Calculated properties

crystal  space group  theory  result  lab value
triclinic InLiMgMo3O12  P-1  DFT (r2SCAN)  hydrostatic pressure coefficient of the energy gap 24.1 meV/GPa; computed volume deformation potential of the band gap aV -1.55 eV; computed derivative of the smallest direct gap with respect to ln V -1.57 eV; bulk modulus 64.3 GPa  -
hexagonal C3Ca3Se  P-6m2  DFT (r2SCAN)  hydrostatic pressure coefficient of the energy gap -6.5 meV/GPa; computed volume deformation potential of the band gap aV 0.41 eV; computed derivative of the smallest direct gap with respect to ln V -0.96 eV; bulk modulus 63.3 GPa  -
Ag4(SO4)Te  P213  DFT (r2SCAN)  hydrostatic pressure coefficient of the energy gap 90.6 meV/GPa; computed volume deformation potential of the band gap aV -3.98 eV; computed derivative of the smallest direct gap with respect to ln V -3.11 eV; bulk modulus 43.9 GPa  -
Mg14CdZnO16  P4/mmm  DFT (r2SCAN)  hydrostatic pressure coefficient of the energy gap 33.7 meV/GPa; computed volume deformation potential of the band gap aV -5.59 eV; bulk modulus 166 GPa  -
LaAuSnTe3  P21/m  r²SCAN+rVV10  hydrostatic pressure coefficient of the energy gap -171 meV/GPa; computed volume deformation potential of the band gap aV 6.39 eV; computed derivative of the smallest direct gap with respect to ln V 2.26 eV; bulk modulus 37.4 GPa  -
trigonal AgCuF6  P312  DFT (r2SCAN)  hydrostatic pressure coefficient of the energy gap 8.8 meV/GPa; computed volume deformation potential of the band gap aV -0.65 eV; computed derivative of the smallest direct gap with respect to ln V 0.04 eV; fractional change in magnetic moment per fractional change in volume -0.34; bulk modulus 73.7 GPa  -
C10H12O3N2  P1  r²SCAN+rVV10  hydrostatic pressure coefficient of the energy gap -56.7 meV/GPa; computed volume deformation potential of the band gap aV 0.62 eV; computed derivative of the smallest direct gap with respect to ln V 0.86 eV; bulk modulus 10.9 GPa  -
ferroelectric sodium nitrite  -  DFT (r2SCAN)  hydrostatic pressure coefficient of the energy gap -37.3 meV/GPa; computed volume deformation potential of the band gap aV 1.07 eV; computed derivative of the smallest direct gap with respect to ln V 1.00 eV; bulk modulus 28.6 GPa  bulk modulus 21.9 GPa (single crystal, X-ray diffraction in a diamond anvil cell)